First-principles data

NiO (space group #225)
functional: r2SCAN+U
magnetization: 0.00 T
magnetic energy difference ΔE = E_other − E_FM (lowest-energy other order): -110 meV per magnetic atom

rhombohedral CuFeO2
functional: r2SCAN+U
magnetization: 0.00 T
magnetic energy difference ΔE = E_other − E_FM (lowest-energy other order): -10 meV per magnetic atom
measured: saturation moment per atom = 1.25 μB (delafossite, rhombohedral, powder, in a saturating field, 8 K, pulsed-field magnetization)

Sr3Co3O8 (space group #147)
functional: r2SCAN+U
magnetization: 0.43 T

NiTcO3 (space group #155)
functional: r2SCAN+U
magnetization: 0.00 T
magnetic energy difference ΔE = E_other − E_FM (lowest-energy other order): -159 meV per magnetic atom

FeF4 (space group #113)
functional: r2SCAN+U
magnetization: 0.00 T
magnetic energy difference ΔE = E_other − E_FM (lowest-energy other order): -3 meV per magnetic atom

LiCo2O4 (space group #10)
functional: DFT (r2SCAN)
remark: the magnetic order is undecided
magnetization: 0.00 T
absolute DOS spin polarization at E_F: 0.0 %

Li2V5F12 (space group P312)
functional: DFT-PBE
magnetization: 0.47 T
magnetic energy difference ΔE = E_other − E_FM (lowest-energy other order): -83 meV per magnetic atom

Fe2O3 (space group C2/m)
functional: r2SCAN+U
magnetization: 0.27 T
measured: Fe2O3 (γ): saturation magnetisation = 0.503 T

Sr2Pb2GdCu3O8 (space group P4/mmm)
functional: DFT (r2SCAN)
magnetization: 0.00 T
magnetic energy difference ΔE = E_other − E_FM (lowest-energy other order): -45 meV per magnetic atom

NaFe11O16 (space group #8)
functional: r2SCAN+U
magnetization: 0.57 T
magnetic energy difference ΔE = E_other − E_FM (lowest-energy other order): -146 meV per magnetic atom

VO (space group Cmc21)
functional: r2SCAN+U+rVV10
magnetization: 0.00 T
magnetic energy difference ΔE = E_other − E_FM (lowest-energy other order): -424 meV per magnetic atom

Mn5O8 (space group #166)
functional: r2SCAN+U
magnetization: 1.59 T
magnetic energy difference ΔE = E_other − E_FM (lowest-energy other order): 2.8 meV per magnetic atom